DFT results

Calculations on SrTeO4 (P2/c) with r2SCAN meta-GGA yield a principal EFG component Vzz at the Sr site of -7.78 ×10²¹ V/m², a Sr quadrupolar asymmetry parameter ηQ of 0.51, a modulus of the strontium nuclear quadrupole coupling e²Qq/h of 57.3 MHz, a highest NQR transition frequency for Sr of 9.36 MHz, a principal EFG component Vzz at the Te site of 14.4 ×10²¹ V/m² and a Te quadrupolar asymmetry parameter ηQ of 0.78.

Calculations on Mg2Pd3Pt (Cmmm, No. 65) with r2SCAN meta-GGA yield a real relative permittivity (n² − k²) at 633 nm of -6.3 and an ε″(633 nm) of 20.

Calculations on ScZrAu2 (P4/mmm, No. 123) with r2SCAN meta-GGA yield a number of 3d electrons per scandium atom in filled states of 1.8, an occupied Sc 3d band center relative to the Fermi level of -2.44 eV, a number of 4d electrons per zirconium atom in filled states of 3.1, an occupied Zr 4d band center relative to the Fermi level of -2.40 eV, a number of 5d electrons per gold atom in filled states of 9.6 and an occupied Au 5d band center relative to the Fermi level of -5.28 eV.

With DFT-LDA, we obtain for half-Heusler HfPtGe (F-43m, No. 216) an average volume per atom of 19 Å^3/atom.

With r2SCAN with HSE06 band edges, we obtain for an O vacancy (V_O) in heidornite (Na2Ca3B5O8(SO4)2(OH)2Cl) (Wyckoff site 8f, x = 0.22, y = 0.03, z = 0.39, optimal growth conditions for forming this defect) (remark: further charges may be stable) a formation energy E_f of the defect with charge +2 for a Fermi level at the top of the valence band of -3.42 eV and a formation energy E_f of the defect with charge 0 for a Fermi level at the top of the valence band of 2.11 eV.

With r2SCAN meta-GGA, we obtain for PbNp2O8 (C2/m, No. 12) an average volume per atom of 16 Å^3/atom.

Calculations on Cr2OSBr2 (Pmmn, No. 59) with HSE06 hybrid DFT yield a calculated electronic band gap of 2.2 eV.

With r2SCAN meta-GGA, we obtain for CaMg2Bi2 (P-3m1, No. 164) (under biaxial strain of -1.5% in the (0001) plane) a softest optical mode frequency at q = 0 (negative if unstable) of 60.59 cm-1, a direction-averaged lattice contribution to the thermal conductivity at room temperature of 5.183 W/m-K, a κ_lat ⊥ c at room temperature of 5.104 W/m-K, a c-axis κ_lat at room temperature of 5.343 W/m-K and a mean phonon thermal conductivity κph at room temperature, excluding phonon-isotope scattering of 5.212 W/m-K. As measured, unstrained CaMg2Bi2 (P-3m1) has a thermal conductivity of 2.9 W/(m K) (polycrystal, 302 K, less the electrons' part).

Calculations on Bi2TeI (R-3m) with HSE06+SOC yield an intrinsic Seebeck coefficient along the a axis at 600 K of 11 μV K⁻¹ and an intrinsic Seebeck coefficient along the a axis at 900 K of 13 μV K⁻¹.

With r2SCAN meta-GGA, we obtain for AuInSn (Pnma, No. 62) a calculated Eg (with SOC) of 0.00 eV.

Calculations on ZnAl2GeN4 (I-42m, No. 121) with a fit to the RPA's screening (on r2SCAN's bands) yield an inverse screening length μ of 1.42 Å⁻¹.

With r2SCAN+SOC, we obtain for holes in CdH10C8O12 (P-1, No. 2) a Seebeck coefficient S at room temperature and doping concentration 1e+18 cm⁻³ of 693 μV K⁻¹, a Seebeck coefficient S at room temperature and doping concentration 1e+19 cm⁻³ of 495 μV K⁻¹, a Seebeck coefficient S at room temperature and doping concentration 1e+20 cm⁻³ of 297 μV K⁻¹ and a Seebeck coefficient S at room temperature and doping concentration 1e+21 cm⁻³ of 104 μV K⁻¹.

Calculations on Rb2InGaAs2O (Cm, No. 8) with HSE06 hybrid DFT yield an a-axis lattice constant of 12.64 angstrom, a unit cell dimension b of 4.177 angstrom, a c of 8.149 angstrom, a calculated density of 4.678 g/cm³, an average nearest-neighbor distance of 2.459 angstrom and a β angle of the conventional unit cell of 120.7 deg.

Calculations on glassy Ge–Sb–S (20 at.% Ge, 31 at.% Sb and 49 at.% S) with r2SCAN with HSE06's shift (remark: a learned potential made the glass; this method failed a lab check: Tauc gap, between like materials) yield a calculated Tauc bandgap Eg of 1.063 eV.

With r2SCAN+U, we obtain for K2FeF4 (I4/mmm, No. 139) a band gap pressure coefficient of 36.0 meV/GPa, a calculated volume deformation potential of the band gap aV of -1.75 eV, a calculated dE_g^dir/d ln V of -1.72 eV, a slope of ln(magnetic moment) vs. ln(volume) of 0.03 and a modulus of hydrostatic compression of 48.6 GPa.

Calculations on Ge substituting for Ti in Ti3Pt (Pm-3n) (1 in 24) with HSE03 yield a mean density of states in a window of roughly ±0.4 eV centred on EF of 0.859 states/eV per atom.

Calculations on LiSrNp2O8 (C2/m, No. 12) with HSE06 hybrid DFT yield a calculated electronic band gap of 2.3 eV.

With r2SCAN+SOC, we obtain for Sc6Zr3SO2 (C2/m) a mean density of states in a window of roughly ±0.4 eV centred on EF of 0.863 states/eV per atom.

With r2SCAN with HSE06 band edges, we obtain for the interface between crystalline TaWN2 and a-Al2O3, with 2 O/nm² at the interface (remark: a learned potential made the glass; doubtful) a p-SBH of 2.789 eV.

With DFT (PBEsol), we obtain for beryllium telluride (BeTe) (P42/mnm, No. 136) (+1% uniaxial deformation along [110]) a low-frequency dielectric constant of 8.

With r2SCAN meta-GGA, we obtain for PuZrB4 (P6/mmm, No. 191) a bulk resistivity times mean free path along the axis where the product is largest of 20.1 ×10⁻¹⁶ Ω m².

With r2SCAN+U, we obtain for serrabrancaite (MnPO4·H2O) (at T = 300 K) a frequency at which the normalised accumulated lattice thermal conductivity reaches 50% of 84 cm-1 and a frequency at which the normalised accumulated lattice thermal conductivity reaches 90% of 210 cm-1.

Calculations on calcite-type gallium borate with r2SCAN meta-GGA yield an enthalpy of formation of -2.3 eV per atom.

Calculations on Cs2Na(CO3)2 (R-3m, No. 166) with r2SCAN meta-GGA yield an average partial charge on cesium by Bader partitioning of 0.89 e, an average partial charge on sodium by Bader partitioning of 0.92 e, an average partial charge on carbon by Bader partitioning of 2.37 e and an average partial charge on oxygen by Bader partitioning of -1.24 e.